Calculated properties

| formula | space group | expt. | method | remark | formation energy from the elements [eV atom⁻¹] |
|---|---|---|---|---|---|
| B2 CoZr | - | formation enthalpy = -71.6 kJ/mol (298 K, direct synthesis calorimetry) | AM05 | not the ground state | -0.29 |
| Zr₅Sn₃ | P6₃/mcm, No. 193 | formation enthalpy = -570 kJ/mol | LDA | - | -0.64 |
| Ti2RuNiAl2 | P-6m2 | - | GGA-PBEsol | - | -0.51 |
| Rb₂BaIrO₅ | Immm, No. 71 | - | r²SCAN | - | -1.66 |